First-principles data

With r2SCAN+rVV10 with HSE06 band edges, we obtain for Cu (110) on top of Sr<sub>2</sub>Ta<sub>2</sub>O<sub>7</sub> (010) (remark: this method failed a lab check: a barrier's change between two metals on one substrate) a Schottky barrier Φ<sub>n</sub> of 0.0726 eV and a Schottky barrier Φ<sub>p</sub> of 4.28 eV.

Calculations on C16H14O6 (space group Pba2) with r2SCAN + spin-orbit coupling yield a r²SCAN bandgap including SOC of 2.71 eV.

Calculations on Ca6As3P (space group Cm) with DFT (PBEsol) yield an atomic volume of 27 Å³/atom.

Calculations on tetragonal BaMn<sub>2</sub>Bi<sub>2</sub> (space group I4/mmm, tetragonal) (under 1 GPa) with DFT (PBEsol) yield a lowest optical phonon frequency at Γ (imaginary shown as negative) of 45.81 1/cm.

With DFT (PBEsol), we obtain for trigonal TaV<sub>2</sub>SiC<sub>4</sub> (space group P3m1, trigonal) an atomic volume of 12 Å³/atom.

Calculations on tetragonal FePt<sub>9</sub>Sn<sub>2</sub> (space group P4/mmm, tetragonal) with r2SCAN meta-GGA yield an atomic volume of 16 Å³/atom.

Calculations on calcite-type ScBO<sub>3</sub> (space group R-3c, rhombohedral) with Boltzmann equation in r2SCAN yield a Wigner coherence term as a fraction of the total lattice thermal conductivity at 300 K (r2SCAN, Boltzmann transport) of 2.29 %, a lattice thermal conductivity anisotropy ratio κ<sub>max</sub>/κ<sub>min</sub> at 300 K (BTE, r2SCAN) of 1.07, a lattice contribution to the thermal conductivity along the least conducting axis at 300 K, calculated by solving the BTE with the r²SCAN functional of 17.13 W/(m·K), an average frequency-normalised phonon linewidth at 300 K (Boltzmann transport, r2SCAN) of 1.09 % and a r2SCAN direction-averaged lattice thermal conductivity κ<sub>L</sub> at 300 K of 17.9 W/(m·K). Experiment gives it a thermal conductivity of 23 W/(m K) (along c, 300 K, absolute steady-state longitudinal heat flow).

Calculations on HfZr2GeO8 (space group Cmmm) with MACE-MPA-0 (machine-learned potential) yield a polycrystalline shear modulus in the Voigt-Reuss-Hill approximation of 86.98 GPa, a Hill-averaged Young's modulus of 225.6 GPa, a Poisson's ratio (Hill) of 0.297, a polycrystalline longitudinal elastic wave velocity v<sub>l</sub> of 6.894 km s⁻¹, a transverse sound velocity v<sub>t</sub> of the polycrystalline aggregate of 3.706 km s⁻¹ and a Debye temperature Θ<sub>D</sub> from the average sound velocity of 534.1 K.

With HSE06 hybrid DFT, we obtain for Na2UF6 (space group P-3) a max abs(m) in U atomic spheres of 1.68 μ_B.

With r2SCAN+rVV10, we obtain for Imm2 Cu2SnTe3(010) on P-4m2 InGaSb2(112) [zincblende (110)] a closest atomic contact across the interface of 2.54 angstrom and an interface dipole barrier of -0.01 eV.

Calculations on Hf3ZrO8 (space group P1) with r2SCAN meta-GGA yield a dω/dP of the highest-frequency phonon of 3.2 cm-1/GPa, a Grüneisen parameter of the highest-frequency mode of 0.95, a minimum phonon Gruneisen parameter with a low-frequency cutoff of 50 cm-1 of 0.79 and a B of 218 GPa.

Calculations on tetragonal InSn<sub>2</sub> (space group I4/mmm, tetragonal) with vdW-DF3-opt1 yield a DOS within ~0.2 eV of E<sub>F</sub> of 0.515 states/eV per atom and a mean Fermi velocity ⟨v<sub>F</sub>⟩ of 11.10 10⁵ m/s.

Calculations on orthorhombic NbWCN (space group Pmm2, orthorhombic) with r2SCAN meta-GGA yield an atomic volume of 11 Å³/atom.

With r2SCAN+rVV10, we obtain for rhombohedral La<sub>8</sub>IrPt<sub>3</sub>Te<sub>4</sub> (space group R-3m, rhombohedral) a DOS at E<sub>F</sub> with SOC of 0.58 per eV per atom.

With r2SCAN meta-GGA, we obtain for monoclinic Sr<sub>2</sub>Sn<sub>3</sub>O<sub>8</sub> (space group C2/m, monoclinic) (evaluated at temperature T = 300 K) a κ<sub>lat</sub> (a axis) of 7.5 W/(m·K), a κ<sub>ph</sub> ∥ b of 9.9 W/(m·K) and a c-axis lattice thermal conductivity of 11 W/(m·K).

Calculations on electrons in cubic Zr<sub>3</sub>N<sub>4</sub> (space group Fd-3m, cubic) with r2SCAN + spin-orbit coupling (remark: The undoped crystal's own electrons and holes change the coefficient by 10 μV/K or more up to 10¹⁸ per cm³ at 900 K, and the second set's often at heavier doping and lower temperature too. Those values hang on the gap, and on giving electrons and holes the same relaxation time. r2SCAN usually makes a gap too narrow. HSE06 gives these bands a gap of 1.59 eV) yield a thermopower S with 1e+18 carriers/cm³ at 300 K of -425 μV K⁻¹, a thermopower S with 1e+19 carriers/cm³ at 300 K of -232 μV K⁻¹, a thermopower S with 1e+20 carriers/cm³ at 300 K of -82 μV K⁻¹ and a thermopower S with 1e+21 carriers/cm³ at 300 K of -23 μV K⁻¹.

Calculations on the (001) face of monoclinic SrCu<sub>3</sub>Si<sub>2</sub> (space group C2/m, monoclinic) with r2SCAN meta-GGA yield a work function of 2.0 eV.

Calculations on tetragonal Cu<sub>2</sub>InBS<sub>4</sub> (space group I-4, tetragonal) (evaluated at temperature T = 600 K) with r2SCAN meta-GGA yield a phononic part of the thermal conductivity of 2.0 W/(m·K), a phonon thermal conductivity of the isotopically pure crystal of 2.0 W/(m·K), a κ<sub>L</sub> at 100 nm grain size of 1.5 W/(m·K), a phonon thermal diffusivity of 0.89 mm²/s, a constant-volume volumetric heat capacity ρc_v of 2.27 MJ/(m³ K) and a mode-heat-capacity-weighted average anharmonic linewidth as a percentage of frequency of 7.9.

Calculations on orthorhombic Sr<sub>2</sub>RhAu (space group Amm2, orthorhombic) with r2SCAN meta-GGA yield an imaginary dielectric function ε<sub>2</sub> (interband only) at 3 eV of 9.8 and an imaginary dielectric function ε<sub>2</sub> (interband only) at 5 eV of 3.5.

Calculations on holes in hexagonal MoNiP<sub>2</sub> (space group P6<sub>3</sub>/mmc, hexagonal) with r2SCAN + spin-orbit coupling (remark: The undoped crystal's own electrons and holes change the coefficient by 10 μV/K or more up to 10²¹ per cm³ at 300 K, up to 10²¹ at 600 K and up to 10²¹ at 900 K, and the second set's often at heavier doping and lower temperature too. Those values, of which some even have their sign reversed, hang on the overlap, and on giving electrons and holes the same relaxation time. r2SCAN can close a real gap. HSE06 gives these bands no gap) yield a thermopower S with 1e+20 carriers/cm³ at 900 K of -4 μV K⁻¹ and a thermopower S with 1e+21 carriers/cm³ at 900 K of 0 μV K⁻¹.

Calculations on rhombohedral Ni<sub>8</sub>AlSi<sub>2</sub> (space group R-3c, rhombohedral) with r2SCAN meta-GGA yield a ratio of the two largest principal plasma energies (smaller/larger) of 1, a solar-weighted absorptance of a planar surface of 38 %, a visible light transmittance of a film 200 nm thick of 0.00 %, a LSPR quality factor −ε′/ε″ (λ = 555 nm) of 0.42, a R at 555 nm of 57 % and a reflectance difference between polarizations at 555 nm of 1 points.

Calculations on MgIn2N2 (space group R-3m) (temperature: 300, mass of: Mg, mass: 6.0) with Boltzmann equation in r2SCAN, with Mg's mass set to 6 yield a wave-like tunneling fraction of the lattice thermal conductivity at 300 K from the Boltzmann transport equation in r2SCAN with the mass of one element altered of 1.42 %, a 4-phonon to total scattering rate ratio τ<sub>4ph</sub>⁻¹/τ<sub>tot</sub>⁻¹ for heat-carrying modes with one element's mass rescaled (phonon BTE, r2SCAN, 300 K) of 8.0 %, a κ-weighted median phonon MFP at 300 K with mass substitution on one element (Boltzmann transport, r2SCAN meta-GGA) of 36.5 nm, a κ<sub>L</sub> along a at 300 K (BTE, r2SCAN, one element's mass modified) of 15.24 W/(m·K), a κ<sub>L</sub> along b at 300 K (r2SCAN, phonon BTE, modified mass for one element) of 15.24 W/(m·K) and a κ<sub>L</sub> along c at 300 K (r2SCAN BTE, mass of one atomic species changed) of 10.93 W/(m·K).

Calculations on monoclinic Th(SO<sub>4</sub>)(TeO<sub>3</sub>) (space group P2<sub>1</sub>/c, monoclinic) with r2SCAN+rVV10 yield an E<sub>hull</sub> of 0.0 meV per atom, an E<sub>coh</sub> per atom of 5.46 eV atom⁻¹, a D<sub>calc</sub> of 6.12 g/cc and a ΔH<sub>f</sub> (incl. SOC) of -2.268 eV atom⁻¹.

Calculations on P-3m1 TiSe2(0001) on Fm-3m PbF2(111) with r2SCAN+rVV10 with HSE06 band edges (remark: this method failed a lab check: a barrier's change between two metals on one substrate) yield a Schottky barrier Φ<sub>p</sub> of 1.86 eV.